First-principles data

[r2SCAN+U+rVV10] CrF7Fe (I4/m): formation energy = -2.60 eV per atom
[DFT-r2SCAN] Cs2SI2Br4 (I4/mmm): formation energy = -1.02 eV per atom
[DFT-r2SCAN] CoCuSc2 (P4/mmm): bulk modulus = 97 GPa
[r2SCAN shifted to the HSE06 gap] TlAgMgF6 (P42nm): refractive index at 589 nm (across c) = 1.66, refractive index at 589 nm (along c) = 1.68
[DFT-r2SCAN] Ba4Cu3Ga (Pmm2): plasma frequency = 2.55 eV, rms Fermi velocity = 3.06 ×10⁵ m/s, resistivity times mean free path = 25.1 ×10⁻¹⁶ Ω m², lowest plasma frequency = 1.83 eV, highest plasma frequency = 3.01 eV, resistivity times mean free path along best axis = 19.2 ×10⁻¹⁶ Ω m²
[r2SCAN+rVV10 with HSE06 band edges] Sr2TbAlSe5 (Cmc21), La on Sr's site, site 4a at 0 0.12 0 (remark: further charges may be stable; 4f levels left out): transition level above valence band (+1/0) = 2.42 eV, transition level below conduction band (+1/0) = 0.04 eV
[r2SCAN+rVV10] Cs3I4Re3S4 (Fm-3m), at 300 K: median free path (heat carriers) = 13 nm, median speed (heat carriers) = 1.0 km/s, median lifetime (heat carriers) = 12 ps
[DFT-r2SCAN] SrPd2O4 (I41/a): states at the Fermi level = 0.34 per eV per atom
[DFT-r2SCAN] Ca2GaPt4Si3 (P-4m2): interband ε2 (0.5 eV) = 78, interband ε2 (0.75 eV) = 55, interband ε2 (1 eV) = 48, interband ε2 (1.25 eV) = 27, interband ε2 (1.5 eV) = 21, interband ε2 (2 eV) = 12
[DFT-PBEsol] Ba2YInAg2S2Se4 (C2/m), +0.75% uniaxial strain along [100]: volume = 24.7 Å³ per atom
[r2SCAN+rVV10] rocksalt BrTl: volume = 36.1 Å³ per atom; vs lab value: BrTl (Pm-3m): volume 31.52 Å³/atom (diffraction)
[r2SCAN with HSE06 band edges] LaO4Ta (Cmc2_1), vanadium substitutional on tantalum (remark: The perfect crystal gains by a distortion that a defect or a carrier set off in the larger supercell, so it is probably unstable at 0 K, and these numbers are for the undistorted form): unpaired electrons (charge -3) = 3
[DFT-r2SCAN] LiRu2Sc3 (P4/mmm): states at the Fermi level per eV per atom of its element (Sc 3d) = 0.47, states at the Fermi level per eV per atom of its element (Ru 4d) = 0.21
[DFT-r2SCAN] Cl6LiNa2Sc (R3): nearest neighbours (Sc–Cl) = 2.48 Å, nearest neighbours (Li–Cl) = 2.51 Å, nearest neighbours (Na–Cl) = 2.75 Å
[DFT-r2SCAN] Lu2CuO4 (I4/mmm): energy above hull = 78 meV/atom, cohesive energy = 6.32 eV/atom, density = 9.67 g/cm³
[r2SCAN+U+rVV10] As2CuF8 (C2/m): volume = 15.0 Å³ per atom
[r2SCAN with HSE06 band edges] HfO4Si (I4_1/amd), chlorine interstitial: emission width at 300 K (electron capture at charge 0) = 0.84 eV
[r2SCAN+D3] eskolaite (Cr2O3): isotropic shear modulus = 119 GPa, isotropic Young's modulus = 305 GPa, isotropic Poisson's ratio = 0.286, elastic constant C11 = 370 GPa, elastic constant C12 = 155 GPa, elastic constant C13 = 183 GPa; vs lab value: shear modulus 130 GPa (α-alumina structure, polycrystal, 300 K), Young's modulus 276 GPa (probably elevated), Poisson's ratio 0.266 (isotropic average of measured elastic constants), C11 374 GPa (single crystal), C12 148 GPa (eskolaite, 298 K), C13 175 GPa (eskolaite, 298 K)
[r2SCAN+rVV10] anti-Th3P4-type Nd4Sb3: rms displacement along one axis at 298 K (Nd) = 0.095 Å, rms displacement along one axis at 298 K (Sb) = 0.091 Å
[DFT-r2SCAN] Rh4Ru (I4/m): volume = 13.7 Å³ per atom
[r2SCAN+U] BrCrLi6O5 (I-4m2): magnetic moment = 0.08 μB per atom
[r2SCAN with HSE06 band edges] Cu2MgS4Ti (I-42m), copper monovacancy, in the growth that favours it most: formation energy with Fermi level in mid gap = 0.53 eV
[r2SCAN+rVV10] NbMoS4 homobilayer (remark: this method failed a lab check: work of separation): work of separation = 0.382 J/m²
[evGW0@r2SCAN] Al2GaN4Sc (Pm), Pm order with 46% unlike pairs: calculated band gap = 4.76 eV
[r2SCAN+U] SrVO(PO4) (C2/c), at 600 K: frequency below which heat is carried in 100 nm grains (50%) = 112 cm-1, frequency below which heat is carried in 100 nm grains (90%) = 625 cm-1
[DFT-r2SCAN] Ag2CO3 (P2_1/m): electron mass (along b) = 0.39 m_e, electron mass (at 13° from the normal to the ab plane) = 0.98 m_e, electron mass (at 13° from a) = 1.9 m_e
[DFT-r2SCAN] BiHf2Nb (P4/mmm): resistivity times mean free path along worst axis = 17.5 ×10⁻¹⁶ Ω m²
[PET-OMat-S (machine-learned potential)] Co2Cr2NiPt3 (Fmmm): volume = 13.1 Å³ per atom
[DD-RSH-CAM] TeO2 (C2/c), O vacancy (remark: further charges may be stable): transition level above valence band (+2/0) = 2.19 eV, transition level below conduction band (+2/0) = 2.49 eV, transition level above valence band (0/-2) = 3.84 eV, transition level below conduction band (0/-2) = 0.84 eV
[r2SCAN+U] stranskiite (As2CuO8Zn2): magnetic moment = 0.00 μB per atom
[DFT-r2SCAN] CrP2S7Tl (C2): mean Bader charge (Tl) = 0.75 e, mean Bader charge (Cr) = 1.42 e, mean Bader charge (P) = 1.61 e, mean Bader charge (S) = -0.77 e
[CHGNet 0.3.0 (machine-learned potential)] Cr3Fe2O12 (P2_1/c), on the lattice of Fe2Se3O12: lowest optical phonon at the zone centre (negative if imaginary) = 31.75 cm⁻¹